melilite-type La2Be2GeO7 by DFT-HSE06 => computed VBM–CBM gap 6.01 eV
tetragonal FeTe by HSE06+D3 (remark: D3 may have made this false) => computed VBM–CBM gap 1.01 eV
monoclinic Au8InSn2(001) surface [No. 12], film thickness 12.9 Å by DFT-HSE06 => computed VBM–CBM gap 0.00 eV
tetragonal BaCdAsF [No. 129] by DFT-HSE06 => computed VBM–CBM gap 1.65 eV
tetragonal SrNi2Zn2 [No. 139] by DFT-r2SCAN => computed VBM–CBM gap 0.00 eV
monoclinic Rb2YPuSe4 [No. 10] by DFT-HSE06 => computed VBM–CBM gap 1.98 eV
trigonal Sr3LaAl8 [No. 156] by DFT-r2SCAN => computed VBM–CBM gap 0.00 eV
Ti2VSn, (110) film, ~12 Å thick, indexed on the ordered crystal's axes by DFT-HSE06 => computed VBM–CBM gap 0.00 eV
Bi2NiO6 [Pnnm] by DFT-HSE06 => computed VBM–CBM gap 0.62 eV
Pb4SSe3 [C2/m], (010) surface, 8.6 Å film by DFT-HSE06 => computed VBM–CBM gap 1.78 eV
MgAl2S4 [I-4] by DFT-HSE06 => computed VBM–CBM gap 4.44 eV; vs observed: MgAl2S4 (Pnma): band gap = 4.33 eV (single crystal, 13 K, optical absorption)
trirutile CoSb2O6 by vdW-DF2 => computed VBM–CBM gap 0.00 eV; vs observed: optical gap = 1.82 eV (powder, UV-visible spectroscopy)